[DFT-HSE06] cubic double perovskite NbAlSr2O6, (111) biaxial strain, ε = +1.5%: computed Eg^dir = 4.468 eV, ΔE vs. the undeformed cell = 6.445 meV/atom, average in-plane stress (σxx + σyy)/2 (tensile > 0) = 5.746 GPa
[DFT-HSE06] Mg3Zn2Se5 [I-4m2]: computed Eg^dir = 2.951 eV
[DD-RSH-CAM] Pb9Sb8S21 [C2/c], +1.12% shear strain between [100] and [010]: computed Eg^dir = 2.296 eV [lab value: unstrained Pb9Sb8S21 (C2/c): band gap = 1.5 eV (powder, diffuse reflectance absorption edge)]
[DD-PBE0] CdBeSe2 [Cm], 1 GPa: computed Eg^dir = 2.587 eV
[DFT-HSE06] Cd3HgS2Te2 [P3m1]: computed Eg^dir = 0.515 eV
[DFT-r2SCAN] BaRhO6I [P312]: computed Eg^dir = 2.214 eV
[MS1] C5H5NO [P41212], at 6 GPa: computed Eg^dir = 3.403 eV
[DFT-HSE06] Cd2SeTe [R3m]: computed Eg^dir = 0.990 eV
[DD-PBE0+SOC] AlAgSe2 [P42/m]: computed Eg^dir = 4.286 eV [lab value: AlAgSe2 (I-42d): band gap = 2.55 eV]
[AK13] OsThH6 [R-3m], 2 GPa: computed Eg^dir = 2.797 eV
[DFT-HSE06] polar orthorhombic HfO2 [Pca21], uniaxially strained by -1.5% along [001]: computed Eg^dir = 6.335 eV [lab value: unstrained HfO2 (monoclinic, P21/c): smallest direct gap = 5.61 eV (powder, 300 K, diffuse reflectance)]
[DFT-HSE06] Ti2Ba3O7 [Fmm2], 7.5 GPa: computed Eg^dir = 3.470 eV